At the DFT-HSE06 level, Pb4 S1 Se1 Te2 (Cm) shows a theoretical band gap Eg of 1.35 eV. According to DFT-r2SCAN, CsSrBr3 (Pnma) has a mean atomic volume of 41.1 Å³/atom. According to DFT-r2SCAN, Co1 Ni1 P1 (Pnma) has a real permittivity ε′ at 633 nm of 2.4 and an imaginary part of the dielectric constant at a wavelength of 633 nm of 22. At the MACE-MPA-0 (machine-learned potential) level, As1 Bi3 Nb3 Ta1 (Pmm2) (ε_[010] = -1.2%, uniaxial) shows a lowest ω_opt(Γ) (< 0 if imaginary) of 28.69 cm⁻¹. According to DFT-r2SCAN, Al3 As7 Ga3 In1 (R3m) (-2.25% (0001) biaxial strain) has an electron effective mass m* of 0.09 m_e. According to DFT-r2SCAN, α-tellurium dioxide (P41212) (T = 300 K) has a heat-carrier mean free path (median) of 19 nm, a median vg (heat carriers) of 2.1 km/s and a thermal-conductivity-weighted median phonon lifetime of 9.0 ps. According to DFT-r2SCAN, Rh5Cu (P4/mmm) (at 4 GPa) has a lowest ω_opt(Γ) (< 0 if imaginary) of 94.24 cm⁻¹. According to r2SCAN+U shifted to the HSE06 gap, Co1 Mo1 O6 Sr2 (P-1) has a principal refractive index at 589 nm (35° from b) of 2.48, a n (λ = 589 nm, E at 7° to c) of 2.49 and a refractive index at 589 nm in a direction 53° from the a axis of 2.50. According to MS-PBEl, Ca1 O8 Sc4 Sr1 (Amm2) has an electron effective mass m* of 0.82 m_e. At the r2SCAN+rVV10 level, C12H20AuF6N4Sb (P-1) shows a main component Vzz of the EFG tensor at Sb of -1.75 ×10²¹ V/m², a ηQ(Sb) of 0.18, a modulus of the antimony nuclear quadrupole coupling e²Qq/h of 23.0 MHz and a position of the highest-frequency peak in the antimony NQR spectrum of 6.86 MHz. In the lab, Bi2Te3 (rhombohedral, R-3m) shows a highest zone-centre phonon of 133 cm⁻¹ (300 K, Raman). At the PET-OMat-S (machine-learned potential) level, Bi2Te3 (P21/m) (remark: without LO-TO splitting) shows a highest-frequency Γ mode without LO–TO splitting of 130 cm⁻¹. According to DFT-PBEsol, Ba1 F5 Zn1 (C2/c) (remark: without LO-TO splitting) has a highest-frequency Γ mode without LO–TO splitting of 533 cm⁻¹. At the DFT-r2SCAN level, RhSnS (P21/c) shows an n-type DOS effective mass of 2.9 m_e, a conduction band effective density of states Nc at room temperature of 1.3e+20 cm^-3, a CB1–CB2 separation of 0.47 eV, a mh* of 0.43 m_e, a hole density-of-states effective mass of 0.88 m_e and a hole effective density of states (Nv) at room temperature of 2.1e+19 cm^-3. At the r2SCAN+rVV10 level, C21H28N2O6 (P1) shows an E above hull of 205 meV/atom, a cohesion energy of 4.70 eV/atom and a theoretical density of 1.39 g/cm^3. At the DFT-r2SCAN level, a random alloy of CuBS0.219Se1.781 (I-42d) shows a mean atomic volume of 16.6 Å³/atom. According to DFT-r2SCAN, N2 O3 Ti3 (Cmc21) (T = 600 K) has a third-order force as a percentage of the second-order force for classical thermal displacements of 19, a percentage of the inverse lifetime of heat-carrying phonons due to four-phonon collisions of 14 and a percentage contribution of tunneling to thermal conductivity of 25. According to DFT-r2SCAN, a solid solution of rhodium in tantalum at a temperature of 400 K has a free energy of grain boundary segregation of -0.335 eV, an E_seg at the most stable site of -0.275 eV and a lattice volume expansion per solute atom of -5.651 Å3. At the DFT-r2SCAN level, Ag1 B1 Zr1 (R3m) shows a theoretical band gap Eg of 0.00 eV. At the PBEsol+DMFT level, In3Ag2Co2Sb3 (P3m1) (on the lattice of In3Cu2Co2Sb3) shows a theoretical band gap Eg of 0.00 eV. At the DFT-PBEsol level, O4 Si1 Sn1 (P312) (+3% (0001) biaxial strain) shows an E(ε) − E(0) of 15.06 meV/atom and an average in-plane normal stress (+ tensile, − compressive) of 4.171 GPa. At the DFT-HSE06 level, Hg2 S4 Si1 (I-42m) shows a theoretical band gap Eg of 2.07 eV. According to r2SCAN + spin-orbit coupling, p-type carriers in Cd1 Cu2 Ge1 S3 Se1 (Cm) (remark: The undoped crystal's own electrons and holes change the coefficient by 10 μV/K or more up to 10¹⁸ per cm³ at 600 K and up to 10¹⁹ at 900 K, and the second set's often at heavier doping and lower temperature too. Those values, of which some even have their sign reversed, hang on the gap, and on giving electrons and holes the same relaxation time. r2SCAN usually makes a gap too narrow. HSE06 gives these bands a gap of 1.40 eV) has a S at carrier concentration 1e+18 cm⁻³ and T = 900 K of -108 μV K⁻¹, a S at carrier concentration 1e+19 cm⁻³ and T = 900 K of 470 μV K⁻¹, a S at carrier concentration 1e+20 cm⁻³ and T = 900 K of 367 μV K⁻¹ and a S at carrier concentration 1e+21 cm⁻³ and T = 900 K of 183 μV K⁻¹. According to DD-r2SCANH with spin-orbit coupling, Hf1 O8 Te2 (P21) has a difference between the lowest direct and fundamental band gaps (E_dir − Eg) in DD-r2SCANH of 0.00 eV. At the DFT-r2SCAN level, K4(H6TeO6)(P4O12)·2H2O (C2/c) shows a theoretical direct gap Eg^dir of 4.78 eV and a theoretical band gap with SOC of 4.72 eV. At the DFT-r2SCAN level, Bi1 Cu1 Ge2 O6 (C2/c) shows a 4s-projected electron count per Ge site in the occupied bands of 0.5, an occupied Ge 4s band center relative to the valence band maximum of -9.32 eV, a 4p-projected electron count per Ge site in the occupied bands of 1.0, an occupied Ge 4p band center relative to the valence band maximum of -6.19 eV, a 2p-projected electron count per O site in the occupied bands of 5.0 and an occupied O 2p band center relative to the valence band maximum of -4.60 eV. According to r2SCAN+U, B2 Bi1 Fe1 O6 (R-3) (T = 300 K) has a lattice thermal conductivity along the a axis of 5.1 W/mK, a b-direction phonon thermal conductivity kph of 5.1 W/mK and a κL,c of 4.3 W/mK. According to DFT-r2SCAN, Co4 Ir3 Ni2 (C2/m) has a partial DOS of Co 3d states at EF per eV and Co atom of 0.99, a partial DOS of Ni 3d states at EF per eV and Ni atom of 0.85 and a partial DOS of Ir 5d states at EF per eV and Ir atom of 0.91. At the r2SCAN+rVV10 with HSE06 band edges level, an I41/amd Sn (100) contact to C2/c Ta2O5 (100) (remark: this method failed a lab check: a barrier's change between two metals on one substrate) shows a ΦBn of 0.30 eV and a ΦBp of 4.39 eV. At the DFT-r2SCAN level, As4 Mn1 (C2/m) (remark: metallic, and in good metals electrons carry most of the heat) shows a ratio of bulk to shear moduli (K/G) of 1.42, a speed of sound (longitudinal) of 3.67 km/s, a shear wave velocity of 2.21 km/s, a Debye sound velocity vD of 2.44 km/s, a Debye temperature of 261 K and a κ_min of 0.58 W/mK. According to DFT-r2SCAN, a random mixed crystal of Zr0.75Mn0.25Pt3 (Pm-3m) has an alloy formation energy relative to the end members of -17.9 meV/atom, a symmetric Margules parameter W of -0.381 eV per shared site, a net spin magnetization of 0.31 Bohr magnetons per atom, a theoretical density of 17.35 g/cm^3 and a deviation from Vegard's law, (V − V_Vegard)/V_Vegard of 0.3 %. At the r2SCAN+U level, Ga1 O6 Ti3 (Cmmm) shows an enthalpy of formation of -2.92 eV/atom. At the DFT-r2SCAN level, Na1 O4 Pr1 Ti1 (P4/nmm) (remark: without LO-TO splitting) shows a highest-frequency Γ mode without LO–TO splitting of 909 cm⁻¹.